| Formula | Symmetry | System | Functional | Remark | Result | measured |
|---|---|---|---|---|---|---|
| CrO4V | Imma | - | HSE06 | - | maximum absolute local magnetic moment on Cr (atomic-sphere integration) 2.41 Bohr magnetons | CrO4V (Cmcm): ordered moment 2.1 μB (powder, for Cr, 4.2 K, low-resolution neutron diffraction) |
| Cd2Sn2AsP3 | C2 | - | r²SCAN+rVV10 and r²SCAN | signs depend on the cell's orientation | piezoelectric strain tensor component d14 0.3 pC/N; piezoelectric strain tensor component d16 1.2 pC/N; piezoelectric strain tensor component d21 0.8 pC/N; piezoelectric strain tensor component d22 0.6 pC/N; piezoelectric strain tensor component d23 -1.6 pC/N; piezoelectric strain tensor component d25 -1.0 pC/N | - |
| RuTaV | P4/nmm | - | r2SCAN | - | logarithmic volume derivative of the magnetic moment 3.84; bulk modulus of elasticity 243 GPa | - |
| BrMoTe4 | P-1 | p-type conduction | r²SCAN + spin-orbit coupling | The undoped crystal's own electrons and holes change the coefficient by 10 μV/K or more up to 10¹⁹ per cm³ at 900 K, and the second set's often at heavier doping and lower temperature too. Those values, of which some even have their sign reversed, hang on the gap, and on giving electrons and holes the same relaxation time. r2SCAN usually makes a gap too narrow. HSE06 gives these bands a gap of 1.29 eV | maximum S²σ/τ at 300 K 11 ×10¹⁰ W/(m K² s); maximum S²σ/τ at 600 K 17 ×10¹⁰ W/(m K² s); maximum S²σ/τ at 900 K 21 ×10¹⁰ W/(m K² s) | - |
| GaKSe2 | C2/c | - | r²SCAN+rVV10 | - | B_0 30 GPa | - |
| AgTe2Tl | I-4m2 | - | HSEsol | - | formation enthalpy -0.02 eV atom⁻¹ | formation enthalpy -62.1 kJ/mol (298 K, EMF) |
| Ir2LaYZn | Pmmn | at 4.5 GPa | BEEF-vdW | - | volume 20.7 Å³ per atom | - |
| In8O8Pt | Fm-3m | p-type conduction | r²SCAN + spin-orbit coupling | The undoped crystal's own electrons and holes change the coefficient by 10 μV/K or more up to 10¹⁸ per cm³ at 900 K, and the second set's often at heavier doping and lower temperature too. Those values hang on the gap, and on giving electrons and holes the same relaxation time. r2SCAN usually makes a gap too narrow. HSE06 gives these bands a gap of 1.66 eV | Seebeck coefficient at 900 K and a carrier concentration of 1e+18 cm⁻³ 214 μV K⁻¹; Seebeck coefficient at 900 K and a carrier concentration of 1e+19 cm⁻³ 601 μV K⁻¹; Seebeck coefficient at 900 K and a carrier concentration of 1e+20 cm⁻³ 412 μV K⁻¹; Seebeck coefficient at 900 K and a carrier concentration of 1e+21 cm⁻³ 210 μV K⁻¹ | - |
| Ga4HfSc3Ta4 | I4mm | - | PBEsol | - | volume 18.7 Å³ per atom | - |
| MnCrNbTe4 | Cm | - | r2SCAN | has imaginary modes | wavenumber of the most imaginary phonon mode -51 cm⁻¹ | - |
| Bi3In4S10 | P-1 | S vacancy, site 2i at 0.37 0.52 0.9, in the growth that favours it most | r²SCAN with HSE06 band edges | further charges may be stable | defect formation enthalpy with the Fermi energy at midgap 0.90 eV | - |
| AgW4 | I4/m | - | SevenNet-l3i5 (machine-learned potential) | without LO-TO splitting | highest optical phonon frequency at Γ 197 cm⁻¹ | - |
| Pd3Ta4Te16 | C2/m | - | r²SCAN+rVV10 | - | unscreened plasma frequency 1.83 eV; square root of the mean-square Fermi velocity 2.89 ×10⁵ m/s; interconnect figure of merit ρλ 50.8 ×10⁻¹⁶ Ω m²; lowest Drude plasma frequency 0.82 eV; highest plasma frequency ω_p in any direction 2.63 eV; resistivity × MFP along the best axis 29.5 ×10⁻¹⁶ Ω m² | - |
| BrPaS2 | Cmcm | - | r²SCAN+rVV10 | - | density 6.45 g/cm^3; energy of cohesion 5.32 eV atom⁻¹ | - |
| C20H4F10O6 | P21/c | C vacancy, site 4e at 0.33 0.7 0.42 | r²SCAN+rVV10 with HSE06 band edges | - | number of unpaired electrons per defect of charge 0 0.00; number of unpaired electrons per defect of charge -1 1 | - |
| FeInIrTi | F-43m | - | PBEsol | - | lowest zone-center optical phonon frequency (negative if imaginary) 192.9 cm⁻¹ | - |
| In3IrLa3Sn2 | P-62m | - | r2SCAN | - | ρλ product along the least favorable axis 52.0 ×10⁻¹⁶ Ω m² | - |
| Cu2K2Te4Th | C2/m | - | r²SCAN+rVV10 shifted to the HSE06 gap | - | long-wavelength index of refraction 2.73; ε_inf 7.46; index of refraction at 589 nm 3.21; long-wavelength Δn 0.230; Δn at 589 nm 0.561; threshold energy for direct absorption of 1 per micrometer 1.60 eV | - |
| scheelite-type AsO4Sm | - | p-type conduction | r²SCAN + spin-orbit coupling | - | Seebeck coefficient at 300 K and a carrier concentration of 1e+18 cm⁻³ 756 μV K⁻¹; Seebeck coefficient at 300 K and a carrier concentration of 1e+19 cm⁻³ 558 μV K⁻¹; Seebeck coefficient at 300 K and a carrier concentration of 1e+20 cm⁻³ 361 μV K⁻¹; Seebeck coefficient at 300 K and a carrier concentration of 1e+21 cm⁻³ 176 μV K⁻¹ | - |
| Pb3STe3Zn | R3m | keeping the Pb3CdSTe3 lattice | r²SCAN0 | doubtful: a control may not isolate what it is meant to, or may not be quite as described | computed E_gap 1.39 eV | - |
| CuGaRhZr | F-43m | - | r2SCAN | - | formation enthalpy -0.57 eV atom⁻¹ | - |
| CdSe2TeZn2 | P3m1 | - | r2SCAN | - | harmonic mean of the directional hole effective masses 0.223 m_e | - |
| NaUP3O11 | P21/c | (010) surface, ending in NaO over 2 O | r2SCAN | - | E_surf 0.36 J m-2 | - |
| Ag2Br6LiTl | R3 | - | r²SCAN+rVV10 shifted to the HSE06 gap | - | long-wavelength index of refraction 2.29; ε_inf 5.26; index of refraction at 589 nm 2.51; long-wavelength Δn 0.003; Δn at 589 nm 0.096; threshold energy for direct absorption of 1 per micrometer 1.71 eV | - |